Simulation summary

Br₃Sb in P6₃; r2SCAN+D3; calculated bandgap energy 3.1 eV
B₂NP in P3m1; DFT-PBEsol; single-crystal elastic constant C44 167.4 GPa; Poisson's ratio νH in the Hill approximation 0.166; hardness (Vickers, empirical estimate) 29.11 GPa; isotropic aggregate VP 12.30 km/s; polycrystalline shear wave velocity 7.785 km/s; θD^el 1240 K
C₂CoLu in Amm2; r2SCAN+rVV10; current spin polarisation (positive for majority spin) 0.0 %; √⟨v_F²⟩ 2.75 10⁵ m/s; minimum plasma energy ħω_p over all directions 2.09 eV; ρλ figure of merit 20.9 10⁻¹⁶ Ω m²; best-axis ρλ product 13.4 10⁻¹⁶ Ω m²; resistivity scaling figure of merit ρ0 × λ (worst axis) 32.0 10⁻¹⁶ Ω m²
As₃In₄Sb in I4̄2m; DFT (LDA); cell volume per atom 29 Å³ per atom
Cl₂LiY in P6₃/mmc; r2SCAN+rVV10; density 3.58 g/cm³; signed distance to the hull of all other phases (positive above) 151 meV atom⁻¹; atomisation energy per atom 3.99 eV/atom
cubic K₃Sb in Fm3̄m; DFT-r2SCAN; enthalpy of formation -0.5 eV/atom [experiment: K3Sb (hexagonal DO18, P63/mmc): formation enthalpy = -188 kJ/mol (298 K)]
Hf3ZrSSe7, sheet; BLYP; valence band maximum below the vacuum level 5.3 eV
I₂Mg in Fd3̄m; r2SCAN+rVV10; density 4.50 g/cm³; signed distance to the hull of all other phases (positive above) -653 meV atom⁻¹; atomisation energy per atom 2.80 eV/atom [experiment: I2Mg (P-3m1): cohesive energy = 174.3 kcal/mol (298 K); I2Mg (hexagonal, P-3m1): density = 4.43 g/cm³]
rock salt CZr; DFT-PBEsol; density 6.726 g/cm³; average nearest-neighbour interatomic distance 2.336 angstrom; a-axis lattice constant 4.672 angstrom; mean distance between the carbon site and the 6 closest atoms 2.336 angstrom [experiment: density = 6.46 g/cm³ (B1, directly measured density), a = 4.698 Å (cubic)]
CTa in P6₃/mmc; DFT-PBE; cell volume per atom 12 Å³ per atom [experiment: CTa (Fm-3m): volume = 11.04 Å³/atom (diffraction)]
AlB2-type B₂Ti; DFT (LDA); cell volume per atom 8 Å³ per atom [experiment: volume = 8.55 Å³/atom (diffraction)]
CrMnRbTe₂ in I4̄m2; r2SCAN+rVV10; net magnetic moment μ 0.0 μB per atom
Mn₃Rb₂Se₄ in Ibam; DFT-PBE; net magnetic moment μ 0.0 μB per atom
BiBr₂LiSe in Cmcm; r2SCAN, of the electrons alone; birefringence Δn 0.407; refractive index n 2.524
S₂SnSr in P4₁2₁2; r2SCAN+rVV10; density 4.29 g/cm³; signed distance to the hull of all other phases (positive above) 59 meV atom⁻¹; atomisation energy per atom 4.34 eV/atom
elpasolite Cs2NaLaCl6 in Fm-3m; r2SCAN+rVV10; enthalpy of formation -2.5 eV/atom [experiment: formation enthalpy = -2391 kJ/mol (ideal cryolite (elpasolite), cubic, single crystal, 298 K, solution calorimetry with thermochemical cycle)]
Rb2FeO3 in P21/m; r2SCAN+U; density 4.48 g/cm³; signed distance to the hull of all other phases (positive above) 55 meV atom⁻¹
B11 AgTi; DFT-r2SCAN; ρ0λ along c 20.96 10⁻¹⁶ Ω m²
CaGa(100) in Cmcm, 7.9 Å thick; vdW-DF-cx; density of electronic states g(E) within roughly 0.2 eV on either side of the Fermi level 0.566 states/eV per atom
Ge2TeSe in P63mc, temperature: 600, bands: hse06, carriers: holes, doping: 19; perturbation theory (r2SCAN); high-frequency dielectric constant used as input to AMSET 18.2
Mo₃N₄W in P6̄m2; DFT-PBEsol; lowest zone-center optical phonon frequency (negative if imaginary) 112.3 cm^-1; basal-plane ρe-ph at 300 K 11.19 micro-ohm cm; ρph(300 K) along c 64.21 micro-ohm cm; electron-phonon coupling constant λ 0.615; mean free path le of conduction electrons at 300 K 5.511 nm
Br₁₂La₂Yb₃ in P3̄; DFT-PBE; enthalpy of formation -1.9 eV/atom
Co₃MoSiTa in P6₃mc; DFT-r2SCAN; maximum local moment m_max 0.26 μB; saturation magnetisation μ_0M_s 0.16 T; spin polarization ratio at the Fermi energy (absolute value) 6 %; magnetic energy difference ΔE = E_other − EFM (lowest-energy other order) 1.3 meV per magnetic atom
hcp Zn in P63/mmc, +2.4% uniaxial strain along [11-20]; DFT-PBEsol; room-temperature resistivity 6 micro-ohm cm [experiment: unstrained Zn (P63/mmc): resistivity = 6 μΩ cm (293 K)]
LuN in Fm-3m; DFT-HSE06; calculated bandgap energy 0.8 eV [experiment: band gap = 1.55 eV (rock-salt)]
Au₂LaSi₂Y in P6̄m2; DFT-r2SCAN; density 8.56 g/cm³; atomisation energy per atom 4.97 eV/atom; DOS at EF 0.452 per eV per atom
vacancy-ordered double perovskite Cl₆Cs₂W, iron replacing tungsten (Fe_{W}), 1/4 substitution; DFT-PBEsol (remark: doubtful); density of electronic states g(E) within roughly 0.4 eV on either side of the Fermi level 0.707 states/eV per atom; spin polarization near the Fermi level -15.19 %; total spin magnetic moment of the cell 1.045 μB; maximum site-projected spin moment 0.988 μB
O₄Ti₃ in I4/mmm, wavelength: 633, thickness: 10; r2SCAN, for the best-conducting or the mean polarisation; energy ħω_pl of the lowest plasma resonance (highest-conductivity or mean polarisation) 3.34 eV
Te₂V, sheet, bilayer, 180° twist, Te on top of Te; rev-vdW-DF2; maximum site-projected spin moment 0.971 μB
löllingite (As₂Fe), 5 GPa; DFT-PBEsol; lowest zone-center optical phonon frequency (negative if imaginary) 131.4 cm^-1; average lattice thermal conductivity at 300 K 45.57 W/mK; average κL at 300 K (isotopically pure) 45.86 W/mK
K2Ni(O2)2 in Immm; r2SCAN+U; cell volume per atom 18 Å³ per atom
GaAl2As3 in P3m1; DFT-PBEsol; a-axis lattice constant 4.015 angstrom; unit cell dimension c 9.827 angstrom; density 4.218 g/cm³; average nearest-neighbour interatomic distance 2.457 angstrom